Calculated properties

crystal, symmetry, case, functional, calculated band gap [eV], observed
Ba3N8O6P6, "P-3, no. 147", -, GW (G0W0@r²SCAN), 6.98, -
Ti4Pd, I4/mmm, -, HSE06, 0.00, -
Cl2NbS2, "C2/m, no. 12", cell and ions relaxed in r2SCAN+rVV10, PBEsol with its own U and V, 1.82, "band gap 1.89 eV (single crystal, 298 K, indirect, optical absorption)"
Li2PuSe4Tl2, "C2/m, no. 12", -, r²SCAN+rVV10, 0.39, -
F6HfZn, "Fm-3m, no. 225", -, HSE06, 8.65, -
GaInTe3, "P21/c, no. 14", -, HSE06, 1.19, -
SiGe (75.5% Ge), "Fd-3m, no. 227", disordered solid solution, HSE06, 1.05, -
GeLaNi4, "Cmmm, no. 65", -, HSE12, 0.00, -
CuIO2Sr, "Cmcm, no. 63", -, HSE06, 0.96, -
NaCl-type InSe, -, "+2.25% (001) biaxial strain, out-of-plane dimension fixed", optB88-vdW, 0.00, "unstrained InSe (layered bulk crystal, polytype not specified, R3m): band gap 1.35 eV (optical transmission)"
Cs2O5PuRb, "Immm, no. 71", -, HSE06, 3.11, -
TaSe2H, R3m, on the lattice of TaS2H, HSE06+D3(BJ), 1.81, -